DFT results

r2SCAN predicts that NbMnCoRu in #216 has a niobium 4d density of states at the Fermi energy per eV per niobium atom of 0.36, a manganese 3d density of states at the Fermi energy per eV per manganese atom of 0.11, a cobalt 3d density of states at the Fermi energy per eV per cobalt atom of 0.15 and a ruthenium 4d density of states at the Fermi energy per eV per ruthenium atom of 0.18. r2SCAN gives BaAu2GaSn in I-4m2 a real permittivity ε′ at 633 nm of -5.4 and a dielectric loss factor ε″ at 633 nm wavelength of 18. r2SCAN+rVV10 gives Cs2CaYbAs2 in #115 a real permittivity ε′ at 633 nm of 7.0 and a dielectric loss factor ε″ at 633 nm wavelength of 0.53. r2SCAN predicts that Ta2MoC2 in #123 has a density ρ of 13.19 g/cm3, a decomposition energy ΔEd (compound minus competing phases) of -18 meV/atom, an atomisation energy per atom of 7.93 eV atom⁻¹ and an electronic density of states at the Fermi level N(EF) of 0.36 per eV per atom. HSE06 predicts that Mn4O7 in P-1 has a maximum absolute site-projected moment within Mn spheres of 3.27 μB. r2SCAN predicts that Ti2InC in #194 has a bare intraband plasma frequency ħω_p of 3.62 eV, a minimum unscreened plasma energy over polarizations of 1.83 eV, a ħω of the lowest plasmon of 15.04 eV, an αs (opaque sample) of 48 %, a fraction of daylight transmitted by a 10-nm-thick film of 22 % and a width of the hyperbolic region of 0.00 eV. r2SCAN predicts that Sr2CmOsO6 in P21/c has an average volume per atom of 14 Å^3/atom. r2SCAN+SOC gives NaLa2PaO6 in #146 a valence-band spin splitting of 83 meV and a magnitude of the conduction-band spin splitting of 57 meV. r2SCAN+rVV10 predicts that AsI3 in #148 has an elastic stiffness C15 of -2.8 GPa. r2SCAN+SOC predicts that Ni2IrPt3 in #65 has a spin part of the magnetisation of 0.37 T. r2SCAN predicts that the (101) surface of Rb2TeO2F4 in I4/m (5.1 Å film) has a γ_surf of 0.1 J/m^2. r2SCAN+rVV10 predicts that Zr2Si3C5 in #119 (lattice parameters set to Ti2Si3C5 values) has a theoretical band gap of 0.0 eV. r2SCAN gives a (0001)-oriented surface of ordered K1.5Na0.5PO3F in #164 (a half layer of K termination above F, from the bulk band edges) a surface EA of -0.3 eV. PBEsol gives NaCuS in #129 a reciprocal of the direction-averaged inverse hole effective mass of 0.281 mₑ, a GH of 28.67 GPa, an E_Hill of 73.08 GPa, a second-order elastic constant C11 of 109.3 GPa and a second-order elastic constant C12 of 21.50 GPa. r2SCAN gives Sc3Ni2Si4 in #12 a real permittivity ε′ at 633 nm of 3.1 and a dielectric loss factor ε″ at 633 nm wavelength of 19. HSE06 predicts that Al at the Co position (next to 8 Co, 2 Nb and 2 W) in TiNbWCo9 in #38 (substitution level 1/18) has a substitution energy E_sub of -1.0 eV. vdW-DF-cx predicts that orthorhombic perovskite SmScO3 (remark: 4f levels left out) has a theoretical minimum vertical gap between the valence and conduction bands of 4.44 eV. Experiment gives SmScO3 (Pnma) a band gap of 5.55 eV (film, ellipsometry). PBEsol predicts that VFe4AlPb2 in #166 has a heat of formation of 0.3 eV atom⁻¹. r2SCAN gives Ni2S3 in #167 (remark: The state that began with all its spins parallel has lost its moments, and lies 9.3 meV per spin above this order in r2SCAN, which is far less than parallel spins do in the model. So its spins don't follow the model, and none of these values can be relied on) an average spin moment per Ni atom including induced moments of 0.56 μB. r2SCAN predicts that YMn2GeSi in #107 has an elastic stiffness C11 of 175 GPa, an elastic stiffness C12 of 42.1 GPa, an elastic stiffness C13 of 54.1 GPa, an elastic stiffness C33 of 164 GPa, an elastic stiffness C44 of 62.2 GPa and an elastic stiffness C66 of 54.1 GPa. r2SCAN with HSE06 band edges predicts that Ti5Ge3/ZnTe(001) (remark: this method failed a lab check: a barrier's change between two contacts on one III–V crystal; this method failed a lab check: a barrier's change between two nitrides or other such compounds on Si or Ge) has an n-type Schottky barrier of 1.26 eV and a p-type Schottky barrier of 0.70 eV. r2SCAN+rVV10 predicts that PbIrBr6 in C2/m has a lightness (L*) of 48, an a* of -2, a yellowness (b*) of -3 and a CIELAB chroma C* of 4. HSE06+SOC predicts that an In0.1875Al0.0625Ga0.75As/Al0.125Ga0.875As0.75Sb0.25 heterostructure, coherently strained to (001)-oriented GaAs has a ΔEc (Al0.125Ga0.875As0.75Sb0.25 relative to In0.1875Al0.0625Ga0.75As) of 0.260 eV, a ΔEv (In0.1875Al0.0625Ga0.75As relative to Al0.125Ga0.875As0.75Sb0.25) of -0.283 eV, a theoretical bandgap of In0.1875Al0.0625Ga0.75As of 1.12 eV and a theoretical bandgap of Al0.125Ga0.875As0.75Sb0.25 of 1.10 eV. r2SCAN with the coupling to phonons gives 1H-CaAlSi an electronic heat capacity coefficient γel (r2SCAN functional) of 4.16 mJ/(mol K²). r2SCAN gives AuScO3 in #65 an EFG Vzz (Sc) of 8.92 ×10²¹ V/m², an asymmetry parameter of the electric field gradient at Sc of 0.52, an absolute value of eQV_zz/h at the scandium nucleus of 47.5 MHz and a highest Sc NQR frequency of 9.89 MHz. optB88-vdW gives ordered HfRhAs0.5P0.5 in #115 a lowest q = 0 optical phonon frequency ν_opt (minus sign if imaginary) of 113.5 cm-1. r2SCAN predicts that AgBi2RuO8 in #65 has a silver 4d density of states at the Fermi energy per eV per silver atom of 0.26, a bismuth 6s density of states at the Fermi energy per eV per bismuth atom of 0.11, a bismuth 6p density of states at the Fermi energy per eV per bismuth atom of 0.014, a ruthenium 4d density of states at the Fermi energy per eV per ruthenium atom of 0.25 and an oxygen 2p density of states at the Fermi energy per eV per oxygen atom of 0.12. r2SCAN predicts that Ba3Ag2S4 in #15 has a heat of formation of -1.6 eV atom⁻¹. HSE06 gives Hf at the Ti position in Ag4TiTe4 in #121 (substitution level 1/4) (remark: doubtful: it includes the strain energy of another functional's geometry) a substitution energy E_sub of -0.5 eV. r2SCAN gives GaNb3O9 in #26 a mean Bader basin volume V_Bader of Ga of 8.6 Å^3, a mean Bader basin volume V_Bader of Nb of 9.3 Å^3 and a mean Bader basin volume V_Bader of O of 13.4 Å^3. r2SCAN+rVV10 predicts that amorphous AlSiON (18.8 at.% Al, 18.8 at.% Si, 56.2 at.% O and 6.2 at.% N) (remark: a learned potential made the glass; this method failed its lab check; its conductivities tend to be low) has a κAF at 600 K of 1.37 W m-1 K-1. r2SCAN predicts that Ni47AuGe16 in #139 has a density ρ of 9.58 g/cm3, a decomposition energy ΔEd (compound minus competing phases) of 15 meV/atom, an atomisation energy per atom of 4.67 eV atom⁻¹ and an electronic density of states at the Fermi level N(EF) of 0.43 per eV per atom.